Simulation summary

cubic K2SiH6 by r²SCAN with independent particles and r²SCAN's gap → independent-particle electronic dielectric constant 2.98, difference in optical absorption threshold between polarizations 0.00 eV
SiO2 in I41/amd, No. 141, at 1.5 GPa by GW (G₀W₀@PBE) → calculated direct gap E_g,dir 9.500 eV [experiment: SiO2 (P42/mnm) at ambient pressure: optical gap 8.75 eV (single crystal, 290 K, optical absorption threshold)]
CsBa2Pb3F11 in Cm, No. 8 by r2SCAN meta-GGA → calculated E_g 4.9 eV
Cs2Cu4ClF11 in C2, No. 5 by a study of an altermagnet's splitting in HSE06 (with r²SCAN's k-mesh correction) (remark: from a coarse k-mesh) → HSE06 mean altermagnetic band splitting 0.053 eV
Zr2VCo3 in R-3m by r2SCAN meta-GGA (remark: the magnetic order is undecided) → maximum local moment m_max 0.87 μB, μ_0M 0.00 T, abs((N_↑ − N_↓)/(N_↑ + N_↓)) at E_F 0.0 %, E(lowest non-FM order) − E(FM) -2 meV per magnetic atom
HBO in I41md, No. 109 by r2SCAN meta-GGA → formation energy per atom -1.3 eV atom⁻¹ [experiment: HBO (boroxin): formation enthalpy -1.453 eV/atom (298 K)]
Ca2ZnN2 in I4/mmm, No. 139, +1.6% biaxial strain in the (001) plane, other dimensions held by HSE06@PBE → calculated E_g 1.9 eV [experiment: unstrained Ca2ZnN2 (crystalline Ca2ZnN2, I4/mmm): band gap 1.6 eV (powder)]
Ta4WTiC6 in C2/m, +2.4% biaxial strain in the (100) plane, other dimensions held by r2SCAN meta-GGA → mean nearest-neighbour (NN) spacing 2.235 Å, shortest W–neighbor distance in the first coordination shell 2.245 Å, longest W–X distance (X = first-shell neighbor) 2.278 Å
RbTl4Br5 in Cmcm, No. 63 by rev-vdW-DF2 → net magnetization 0.0 μ_B/atom
AuAg2Sn in P3m1, No. 156 by SCAN (remark: doubtful) → average electron speed at the Fermi level 12.02 10⁵ m/s
NaLi2LaBi2 in P-3m1, No. 164 by r2SCAN meta-GGA → average volume per atom 26 Å3/atom
ZnAlAsSe in R3m, No. 160 by HSE06 hybrid DFT → calculated min. direct gap 2.36 eV, volumetric mass density 4.44 g/cm^3, signed distance to the hull of all other phases (positive above) 4 meV atom⁻¹
KH3CO in P21/m, No. 11 by r2SCAN meta-GGA → formation energy per atom -0.7 eV atom⁻¹
Ba(OH)2·H2O in Pmc21, No. 26 by r2SCAN meta-GGA → volumetric mass density 3.70 g/cm^3, signed distance to the hull of all other phases (positive above) -4 meV atom⁻¹, cohesive energy of the solid 4.11 eV atom⁻¹ [experiment: Ba(OH)2(H2O) (phase not stated): density 3.743 g/cm³ (powder, relative density)]
Be in P63/mmc, No. 194, at 6 GPa by GGA-PBE → D(E) averaged from about 0.2 eV below to about 0.2 eV above E_F 0.058 states/eV per atom, polycrystalline shear modulus in the Voigt-Reuss-Hill approximation 170.4 GPa, E_VRH 367.0 GPa, C11 353.1 GPa, C12 45.62 GPa, C13 20.52 GPa [experiment: Be (P63/mmc) at ambient pressure: Young's modulus 303 GPa (298 K), C12 26.7 GPa (single crystal, 298 K, adiabatic), C13 14 GPa (single crystal, 298 K, adiabatic); Be (hcp, P63/mmc) at ambient pressure: shear modulus 145 GPa (polycrystal, 298 K, hot extruded from powder, textured, torsion test), C11 292.3 GPa (single crystal, 298 K)]
Ag2PdCl4 in C2/m, No. 12 by DD-r²SCANH with spin-orbit coupling → calculated E_g 2.8 eV
GaPO4 in Imma by r2SCAN meta-GGA (remark: without LO-TO splitting) → top zone-centre optical mode 1207 cm⁻¹
orthorhombic CaCl2 in Pnnm, No. 58 by GGA-PBEsol → directionally averaged hole effective mass (harmonic mean) 3.158 m0, polycrystalline shear modulus in the Voigt-Reuss-Hill approximation 12.24 GPa, E_VRH 30.44 GPa, polycrystalline longitudinal sound velocity 4.010 km/s, transverse sound velocity v_t of the polycrystalline aggregate 2.336 km/s
Fe3Al2Si3 in P-1, (010) surface, 11.8 Å film by GGA-PBEsol → mean nearest-neighbour (NN) spacing 2.278 Å, geometric slab thickness excluding atomic radii 10.51 Å, minimum interatomic distance 2.200 Å
Ba2NiUO6 in Fm-3m, No. 225 by r²SCAN+U → calculated min. direct gap 1.92 eV
Janus SnSSe in P3m1, No. 156, +2% biaxial strain in the (0001) plane by PBEsol+D3(BJ) → energy relative to the unstrained structure 6.884 meV atom⁻¹, direction-averaged in-plane stress σ_ip (positive for tension) 2.393 GPa
NaGeCl3 in R3c by HSE06 hybrid DFT → calculated min. direct gap 3.49 eV
LuVGe in I4/mmm by r2SCAN meta-GGA → average volume per atom 19 Å3/atom
LaYAl2O6 in R32, No. 155 by r2SCAN meta-GGA → volumetric mass density 5.95 g/cm^3, signed distance to the hull of all other phases (positive above) 32 meV atom⁻¹, cohesive energy of the solid 6.82 eV atom⁻¹
Nb2VB4C in R-3m, No. 166 by the learned potential PET-OMATPES, at its own relaxed structure and not DFT's → equilibrium volume predicted by a machine-learned interatomic potential 9.27 Å3/atom, E_f (MLIP energies, MLIP-relaxed geometries) -0.684 eV atom⁻¹, formation energy with respect to competing phases, with relaxations and energies from the same ML interatomic potential 33 meV atom⁻¹
Li2CuCoO4 in P2/m, No. 10 by r²SCAN+U → average volume per atom 8 Å3/atom
BeTiO3 in R-3c, No. 167 by r2SCAN meta-GGA → volumetric mass density 3.86 g/cm^3, signed distance to the hull of all other phases (positive above) 142 meV atom⁻¹, cohesive energy of the solid 6.45 eV atom⁻¹
Cd2ZnO3 in Cmc21, No. 36 by r2SCAN meta-GGA → average volume per atom 15 Å3/atom
Li2SiO3 in Cmc21 by r²SCAN+D4 → volumetric mass density 2.58 g/cm^3, signed distance to the hull of all other phases (positive above) -44 meV atom⁻¹ [experiment: density 2.52 g/cm³ (298 K)]
KNaPdTe2 in Pmmn by r2SCAN meta-GGA → volumetric mass density 4.69 g/cm^3, signed distance to the hull of all other phases (positive above) 28 meV atom⁻¹, cohesive energy of the solid 2.98 eV atom⁻¹
RbCoO2 in Cmce, No. 64 by r²SCAN+rVV10 → formation energy per atom -1.5 eV atom⁻¹
CoCrO(AsO4) in C2/c, No. 15 by r2SCAN meta-GGA → formation energy per atom -1.6 eV atom⁻¹